Promethium
First ionization energy: 5.58 eV

Samarium
First ionization energy: 5.64 eV

Europium
First ionization energy: 5.67 eV

Gadolinium
First ionization energy: 6.15 eV